DFT results

## Fe7C3 (Pnma)
optB88-vdW results
G_iso: 92.0 GPa
orientation-averaged Young's modulus: 245 GPa
isotropic Poisson's ratio: 0.332
second-order elastic constant C11: 354 GPa
second-order elastic constant C12: 170 GPa
second-order elastic constant C13: 170 GPa

## orthorhombic perovskite NdScO3
r2SCAN+D3 results
G_iso: 89.9 GPa
orientation-averaged Young's modulus: 231 GPa
isotropic Poisson's ratio: 0.284
second-order elastic constant C11: 292 GPa
second-order elastic constant C12: 118 GPa
second-order elastic constant C13: 135 GPa

## SmScO3 (Pnma)
BEEF-vdW results
G_iso: 81.7 GPa
orientation-averaged Young's modulus: 209 GPa
isotropic Poisson's ratio: 0.278
second-order elastic constant C11: 285 GPa
second-order elastic constant C12: 107 GPa
second-order elastic constant C13: 113 GPa

## PbBrF (P4/nmm)
vdW-DF-cx results
G_iso: 19.6 GPa
orientation-averaged Young's modulus: 51.7 GPa
isotropic Poisson's ratio: 0.322
second-order elastic constant C11: 78.9 GPa
second-order elastic constant C12: 43.0 GPa
second-order elastic constant C13: 39.3 GPa

## tetragonal WSi2 (I4/mmm)
r2SCANh results
G_iso: 218 GPa
orientation-averaged Young's modulus: 503 GPa
isotropic Poisson's ratio: 0.155
second-order elastic constant C11: 472 GPa
second-order elastic constant C12: 121 GPa
second-order elastic constant C13: 100 GPa
observed: shear modulus 204 GPa, Young's modulus 468 GPa, Poisson's ratio 0.15 (single crystal, ultrasonic pulse echo at room temperature), C11 442.8 GPa, C12 121.7 GPa, C13 81 GPa

## A15 V3Si (Pm-3n)
revPBE results
G_iso: 51.0 GPa
orientation-averaged Young's modulus: 140 GPa
isotropic Poisson's ratio: 0.376
second-order elastic constant C11: 236 GPa
second-order elastic constant C12: 165 GPa
second-order elastic constant C13: 165 GPa
observed: Young's modulus 213 GPa (ultrasonic), Poisson's ratio 0.298, C11 287.3 GPa (A15, single crystal, 298 K), C12 151 GPa (single crystal, 77 K, ultrasonic)

## L12 Cu3Au
rVV10 results
G_iso: 42.3 GPa
orientation-averaged Young's modulus: 115 GPa
isotropic Poisson's ratio: 0.360
second-order elastic constant C11: 169 GPa
second-order elastic constant C12: 121 GPa
second-order elastic constant C13: 121 GPa
observed: C11 190.7 GPa (fcc, single crystal, ordered), C12 138.3 GPa (fcc, single crystal, ordered); Cu3Au (fcc, Fm-3m): Young's modulus 114.74 GPa (polycrystal)

## rutile MnF2 (P42/mnm)
optB86b-vdW results
G_iso: 26.8 GPa
orientation-averaged Young's modulus: 73.2 GPa
isotropic Poisson's ratio: 0.366
second-order elastic constant C11: 103 GPa
second-order elastic constant C12: 84.6 GPa
second-order elastic constant C13: 75.0 GPa
observed: shear modulus 31.65 GPa (rutile, 300 K, Hill average of single-crystal constants, pulse ultrasonic), Poisson's ratio 0.341 (rutile, 300 K, Hill average of single-crystal constants, pulse ultrasonic), C11 101.9 GPa (295 K, average of earlier room-temperature measurements), C12 79.7 GPa (295 K, average of earlier room-temperature measurements), C13 70.7 GPa (rutile, single crystal, 300 K, ultrasonic velocity)